Formula, Symmetry, Case, Theory, Remark, Result, experiment
cubic BAs, #216, under biaxial strain of +1.2% in the (001) plane, DFT-PBEsol, -, volume 14 Å^3/atom, unstrained BAs (F-43m): volume = 13.63 Å³/atom (diffraction)
B2 ZrRu, -, -, DFT-PBE, -, DOS within ~0.2 eV of EF 0.307 states/eV per atom; avg. Fermi velocity vF 6.964 10⁵ m/s; directionally averaged bare plasma frequency 4.972 eV; orientation-averaged ρλ product 15.60 10⁻¹⁶ Ω m², -
In2PAs, #115, "ε_[001] = -2%, uniaxial", DFT-PBEsol, -, volume 27 Å^3/atom, -
Na2ZnS2, #72, -, DFT-r2SCAN, -, density 2.79 g cm⁻³; formation energy with respect to competing phases 10 meV/atom; cohesive energy Ec 3.08 eV/atom, -
Na2PdBr5, #15, -, r2SCAN+rVV10, -, density 4.21 g cm⁻³; formation energy with respect to competing phases 56 meV/atom; cohesive energy Ec 2.79 eV/atom; density of states at the Fermi energy 0.11 per eV per atom, -
L10 CoNi, #123, -, DFT (LDA), -, DOS within ~0.2 eV of EF 1.161 states/eV per atom; avg. Fermi velocity vF 3.213 10⁵ m/s; spin polarisation of the electronic states near the Fermi level -71.91 %; maximum local spin moment 1.641 Bohr magnetons, "CoNi (alloy, Fm-3m): ordered moment = 1.8 μB (for Co, neutron diffuse scattering)"
BaSrGe6, #187, -, DFT-r2SCAN, -, E_f -0.3 eV/atom, -
B1 YS, -, under biaxial strain of +1.6% in the (001) plane, rev-vdW-DF2, -, DOS within ~0.2 eV of EF 0.459 states/eV per atom; avg. Fermi velocity vF 8.608 10⁵ m/s; strain-induced change in total energy 8.608 meV/atom; average of the two in-plane principal stresses (tension taken as positive) 3.891 GPa, -
Lu2O3, Pbcn, -, DFT-r2SCAN, -, E_f -3.8 eV/atom, "Lu2O3 (cubic, Ia-3): formation enthalpy = -1878.2 kJ/mol (298 K)"
Na7LiS4, P-43m, -, DFT (LDA), -, shear modulus (VRH average) 18.88 GPa; E_VRH 47.71 GPa; highest Γ-point phonon frequency of the simulation cell 301.0 1/cm; mixing enthalpy with respect to Fm-3m Li2S and Fm-3m Na2S 19.82 meV/atom; νH 0.264; aggregate compressional wave velocity VP 5.511 km/s, -
CdB2HfO6, R-3, -, DFT-PBE, doubtful: it includes the strain energy of another functional's geometry, E_f -2.5 eV/atom, -
ZrBr4, #29, -, r2SCAN+rVV10, -, E_f -1.6 eV/atom, "ZrBr4 (Pa-3): formation enthalpy = -760.7 kJ/mol (single crystal, 298.15 K, solution calorimetry)"